At the DFT (r2SCAN) level, TiAlGe [Cmcm] shows a calculated band gap of 0.0 eV.
At the DFT (r2SCAN) level, Ba$_{2}$SiTe$_{4}$ [P2$_{1}$] shows a bulk modulus of 21 GPa.
At the r2SCAN + SOC level, C$_{14}$H$_{18}$I$_{2}$N$_{2}$P$_{2}$ [P2$_{1}$] shows a valence spin splitting of 0.00 meV, a valence spin splitting coefficient α of 0.09 eV Å, a conduction spin splitting of 14 meV and a conduction spin splitting coefficient α of 0.07 eV Å.
According to DFT (r2SCAN), Bi$_{2}$CuO$_{3}$(SO$_{4}$) [C2/c] has a sizes of spin moments (with spin-orbit coupling, Cu) of 0.65 μB.
According to DFT-PBEsol, ZnGaSn [Fmmm] has an energy of formation of 0.1 eV/atom.
At the DFT-PBEsol level, Ta5Ge [Cmmm] shows a volume of 17 Å³/atom.
At the DFT (r2SCAN) level, Ca2Pt2Sn [Immm] shows a bulk modulus of 87 GPa.
According to r2SCAN+rVV10, BaAu2As4 [Fddd] has a bulk over shear modulus of 3.31, a longitudinal sound speed of 2.82 km/s, a transverse sound speed of 1.31 km/s, a mean sound speed of 1.48 km/s, a Debye temperature of 150 K and a minimum lattice thermal conductivity of 0.35 W/(m K).
According to DFT (r2SCAN), CaSn$_{2}$Bi$_{2}$ [P6$_{3}$/mmc] (remark: doubtful: the cell is unstable against strain in DFT) has an elastic constant C11 of 48.71 GPa, an elastic constant C12 of 20.38 GPa, an elastic constant C13 of 16.79 GPa, an elastic constant C33 of 25.75 GPa and an elastic constant C44 of -10.52 GPa.
According to DFT (r2SCAN), CaZnO$_{2}$ [Pnma] (300 K) has a cubic forces at classical thermal displacements percent of harmonic of 19, a four phonon percent of heat carrying phonons scattering of 17 and a tunnelling percent of conductivity of 15.
At the DFT (r2SCAN) level, RhAs$_{2}$ [Pnnm] shows a plasma frequency of 3.43 eV, a rms Fermi velocity of 5.25 ×10⁵ m/s, a resistivity times mean free path of 22.6 ×10⁻¹⁶ Ω m², a lowest plasma frequency of 2.91 eV, a highest plasma frequency of 4.28 eV and a resistivity times mean free path along best axis of 14.2 ×10⁻¹⁶ Ω m².
According to DFT (r2SCAN), La2Pt3Ga [Fmmm] has a volume of 23 Å³/atom.
According to r2SCAN and r2SCAN+rVV10, defect chalcopyrite CdGa$_{2}$Te$_{4}$ (remark: signs depend on the cell's orientation) has a Pockels coefficient (r41) of -5.63 pm/V, a Pockels coefficient (r63) of -4.87 pm/V, a Pockels coefficient (r51) of 1.33 pm/V and a Pockels coefficient (r13) of 1.30 pm/V.
At the r2SCAN+rVV10 level, the In (101)/Ta$_{2}$O$_{5}$ (111) interface shows a spacing of 1.99 Å.
At the r2SCAN+D3(BJ) level, C12H12Br2Cl2AuN2 [P-1, triclinic] shows a longest distance from Cl to its first shell of neighbours of 1.721 Å.
According to r2SCAN+rVV10, a small electron polaron in 2H-MoTe$_{2}$ [P6$_{3}$/mmc] (remark: no self-trapped carrier was found) has a trapping energy of 0.00 eV.
According to r2SCAN+U, Rb2CuF4 [Cmce] has a volume of 17 Å³/atom.
At the DFT (r2SCAN) level, CaPdPtGe$_{2}$(100) surface [P4/nmm] (CaPdPtGe$_{2}$-terminated, with CaPdPtGe$_{2}$ beneath) shows a work function of 4.0 eV.
According to hybrid DFT (HSE06), Sr2MgMoO6 [Fm-3m] has a calculated band gap of 3.4 eV. As measured, Sr2MgMoO6 (I4/m) has a band gap of 2.7 eV (powder, diffuse reflectance).
According to r2SCAN+rVV10 shifted to the HSE06 gap, Rb$_{2}$SmAcSe$_{4}$ [P2/m] has a refractive index at 589 nm (perpendicular to the ab plane) of 2.25, a refractive index at 589 nm (along b) of 2.40 and a refractive index at 589 nm (along a) of 2.40.
According to DFT (r2SCAN), LaV$_{2}$Ge$_{2}$ [I4/mmm] has an interband ε2 (0.5 eV) of 23, an interband ε2 (0.75 eV) of 28, an interband ε2 (1 eV) of 30, an interband ε2 (1.25 eV) of 21, an interband ε2 (1.5 eV) of 20 and an interband ε2 (2 eV) of 19.
According to DFT (r2SCAN), Li$_{2}$PdIn [F$\bar{4}$3m] has an interband ε2 (0.5 eV) of 45, an interband ε2 (0.75 eV) of 35, an interband ε2 (1 eV) of 22, an interband ε2 (1.25 eV) of 9.2, an interband ε2 (1.5 eV) of 4.4 and an interband ε2 (2 eV) of 2.6.
According to DFT (r2SCAN), Sc$_{16}$O$_{15}$(10$\bar{1}$1) surface [R$\bar{3}$m] (terminated by a half layer of Sc, with a half layer of O, 4 Sc, 4 O, 4 Sc and 4 O beneath) has a work function of 3.2 eV.
At the DFT-PBEsol level, HfTa$_{2}$Nb$_{2}$ [C2/m] shows a lowest optical phonon at the zone centre (negative if imaginary) of 59.17 cm⁻¹.